Calculated properties

When TiIr2Ga [Fm-3m] is calculated with LDA, the D(E) averaged from about 0.2 eV below to about 0.2 eV above E_F is 1.349 states/eV per atom and the average Fermi velocity is 1.795 10⁵ m/s. When a sheet of As2OS2 [P1] (1 layer) is calculated with rVV10, the valence band maximum below the vacuum level is 5.77 eV. We ran r²SCAN+rVV10 with HSE06 band edges on a tetragonal Ba₂ZnN₂(001)/rock-salt LiF(100) heterostructure and found that its valence band step from LiF to Ba₂ZnN₂ is 6.55 eV and its conduction band step from LiF to Ba₂ZnN₂ is -4.11 eV. When CaMgZnGa [F-43m] is calculated with r2SCAN, the interband ε_2 at 0.5 eV is 9.5, the interband ε_2 at 0.75 eV is 31, the interband ε_2 at 1 eV is 45, the interband ε_2 at 1.25 eV is 58, the interband ε_2 at 1.5 eV is 40 and the interband ε_2 at 2 eV is 16. When CsTaPS₆ [P2₁/c] is calculated with r²SCAN with spin–orbit coupling, the spin splitting ΔE_VB is 0.00 meV, the linear-in-k valence-band spin-splitting parameter is 0.00 eV Å, the spin splitting of the conduction band is 0.00 meV and the conduction band spin splitting parameter α_c is 0.00 eV Å. When HoCrTeO6 [P-31c] is calculated with r²SCAN+U, the G is 83.9 GPa, the Young's modulus of elasticity is 216 GPa, the Poisson's ratio is 0.29, the volumetric mass density is 6.69 g/cm^3, the incompressibility K is 163 GPa and the universal anisotropy index (5G_V/G_R + K_V/K_R − 6) is 0.46. When FrRb₂F₃ [Immm] is calculated with r2SCAN, the NN Rb–F separation is 2.78 Å and the NN Fr–F separation is 2.93 Å. We ran r2SCAN on CaY12Ni6 [Im-3] and found that its volumetric mass density is 4.93 g/cm^3. We ran r2SCAN on MgAgZn₃ [P2₁/m] and found that its formation enthalpy is -0.07 eV/atom. When Ba₆ZrS₈ [Fm-3m] is calculated with PBEsol, the orientationally averaged electronic relative permittivity ε_r,∞ is 5.009, the isotropically averaged refractive index n(λ → ∞) is 2.238 and the signed birefringence (n_ε − n_ω) is 0.000. When NiCu₄ [I4/m] is calculated with PET-OMat-S (machine-learned potential), the lowest ω_opt(Γ) (< 0 if imaginary) is 162.2 cm-1. Experiment gives V3Ga (Pm-3n) a band gap of 0 eV (a metal, no gap). We ran HSE06 on D03 V₃Ga and found that its theoretical E_g is 0.79 eV. When an In_Hf-In_Hf pair in monoclinic HfO₂ [P2₁/c] is calculated with HSE06, the (0/2−) defect level above the top of the valence band is 1.29 eV and the (0/2−) defect level below the bottom of the conduction band is 4.39 eV. When BaPtAs2 [Cmcm] is calculated with r2SCAN, the max. phonon frequency is 217 cm-1. We ran r2SCAN on ZrPdP [Pnma] (remark: metallic, and in good metals electrons carry most of the heat) and found that its Pugh's ratio B/G is 2.40, its speed of sound (longitudinal) is 5.86 km/s, its transverse sound velocity is 3.03 km/s, its average elastic wave velocity v_m is 3.40 km/s, its Debye temperature (Θ_D) is 402 K and its minimal lattice thermal conductivity (k_min) is 1.0 W/mK. When Ca₆Bi₂S₉ [C2/c] (spin-paired calculation) is calculated with r²SCAN+rVV10, the formation enthalpy is -1.85 eV/atom. We ran HSE06 on Cd₂Hg₂SeS₃ [C2] and found that its lowest ω_opt(Γ) (< 0 if imaginary) is 32.81 cm-1. We ran r2SCAN on Zr2RuPdBi2 [I-42d] (at 600 K) and found that its κ_ph is 4.1 W/mK, its monoisotopic lattice thermal conductivity is 4.1 W/mK, its lattice thermal conductivity at a crystallite size of 100 nm is 2.8 W/mK, its lattice thermal diffusivity is 2.2 mm²/s, its volumetric heat capacity at constant volume is 1.84 MJ/(m³ K) and its heat-capacity-weighted anharmonic phonon linewidth as a percentage of frequency is 1.3. We ran OFR2 on Nb₆FeRu [Pm-3] and found that its D(E) averaged from about 0.4 eV below to about 0.4 eV above E_F is 0.818 states/eV per atom. When Be₄P₂S [I-4m2] is calculated with AFQMC on cohesion (with the RPA's size correction), the AFQMC cohesive energy is 4.06 eV/atom and the correlation share of E_coh is 34 %. When MoO₂Cl₂ [Fmm2] is calculated with r²SCAN+rVV10, the G is 15 GPa and the Young's modulus of elasticity is 38 GPa. When C₁₂H₂₄Br₂N₆S₃Zn [R3] is calculated with r²SCAN+rVV10, the nitrogen 2p occupation number per atom is 3.8, the barycentre of the filled part of the N 2p band referenced to the valence band edge E_v is -5.61 eV, the hydrogen 1s occupation number per atom is 0.6, the barycentre of the filled part of the H 1s band referenced to the valence band edge E_v is -5.88 eV, the zinc 3d occupation number per atom is 10 and the barycentre of the filled part of the Zn 3d band referenced to the valence band edge E_v is -5.50 eV. We ran r2SCAN on IrPdAs [P4/nmm] and found that its plasma frequency is 3.08 eV, its rms electron group velocity at E_F is 6.81 ×10⁵ m/s, its ρλ is 35.5 ×10⁻¹⁶ Ω m², its minimum unscreened plasma frequency is 2.78 eV, its highest plasma frequency ω_p in any direction is 3.22 eV and its resistivity–mean free path product along the best axis is 32.6 ×10⁻¹⁶ Ω m². We ran r2SCAN on BaSiTeO₆ [P-31c] (temp. 600 K) and found that its κ_ph is 4.2 W/mK, its monoisotopic lattice thermal conductivity is 4.2 W/mK, its lattice thermal conductivity at a crystallite size of 100 nm is 3.4 W/mK, its lattice thermal diffusivity is 1.6 mm²/s, its volumetric heat capacity at constant volume is 2.67 MJ/(m³ K) and its heat-capacity-weighted anharmonic phonon linewidth as a percentage of frequency is 2.4. We ran rev-vdW-DF2 on TiMo2S2Se4 [P3m1] and found that its mean atomic volume is 20.5 Å^3/atom. When Zn_Y in C-type Y₂O₃ (24d site (0.28, 0, 0.25)) is calculated with r²SCAN with HSE06 band edges, the 300 K emission peak width (FWHM) for capture of a CBM electron by the 0 charge state is 0.62 eV. We ran PET-OMat-S (machine-learned potential) on TaNb₃TiN₅ [P3m1] and found that its lowest ω_opt(Γ) (< 0 if imaginary) is 89.00 cm-1. When Mn3AsPo2 [I4/mmm] is calculated with HSE06, the theoretical E_g is 1.01 eV. We ran r2SCAN on Ba6Tc3O14 [P3] and found that its Curie point temperature is 17 K, its T_MF is 33 K, its Curie-Weiss temperature θ_CW is 16 K, its width of the magnon spectrum is 34 meV, its spin wave stiffness D is 17 meV Å² and its exchange stiffness is 0.08 pJ/m. When Ba2FeIr3O12 [R-3m] is calculated with r2SCAN, the mean atomic volume is 13.4 Å^3/atom. We ran r²SCAN with spin–orbit coupling on mobile holes (h⁺) in ZnGa₂Te₂S₂ [P1] and found that its thermoelectric power at 300 K and a carrier density of 1e+18 cm⁻³ is 515 μV/K, its thermoelectric power at 300 K and a carrier density of 1e+19 cm⁻³ is 320 μV/K, its thermoelectric power at 300 K and a carrier density of 1e+20 cm⁻³ is 146 μV/K and its thermoelectric power at 300 K and a carrier density of 1e+21 cm⁻³ is 50 μV/K. When C₆H₂Cl₄InN₂S₄ [Cmcm] is calculated with r²SCAN+rVV10 shifted to the HSE06 gap, the theoretical blueshift of the absorption onset from the bandgap is 0.06 eV, the direct absorption edge (α = 10 μm⁻¹) is 0.93 eV, the α_dir(589 nm) is 0.42 per μm and the ideal solar cell efficiency η (thickness L = 0.5 μm, direct absorption) is 21.9 %.